Computed values

Experiment gives Ag (Fm-3m) a plasma energy of 9.01 eV (Drude fit by eye to infrared optical constants). r2SCAN meta-GGA predicts that Ag has a bare Drude plasma energy of 9.33 eV, a lowest plasmon energy ħω_pl of 3.25 eV, a threshold photon energy ħω_ib for interband absorption of 3.31 eV, a width of the transparent window on the high-energy side of the plasmon of 0.05 eV, a −Re(ε)/Im(ε) at a wavelength of 633 nm of 15 and a solar absorptance α<sub>s</sub> (opaque) of 6 %.

OFR2 gives MnCoFe<sub>2</sub> (space group #123) (m/n superlattice, m = 1, n = 1) a mean density of states in a window of roughly ±0.4 eV centred on E<sub>F</sub> of 0.851 states/eV per atom, a degree of spin polarisation around E<sub>F</sub> of 14.79 % and a largest atomic spin magnetic moment of 2.476 Bohr magnetons.

r²SCAN+rVV10 predicts that Rb<sub>3</sub>K<sub>2</sub>TlCl<sub>6</sub> (space group #12) has a distance to the convex hull of 11 meV atom⁻¹, a cohesion energy of 3.31 eV/atom, a density ρ of 3.16 g cm⁻³ and a formation energy with SOC of -2.080 eV/atom.

r2SCAN meta-GGA predicts that luzonite Ga<sub>3</sub>AlAs<sub>4</sub> has a density ρ of 4.88 g cm⁻³, an energy relative to the most stable decomposition products of 3 meV atom⁻¹ and a cohesion energy of 3.44 eV/atom.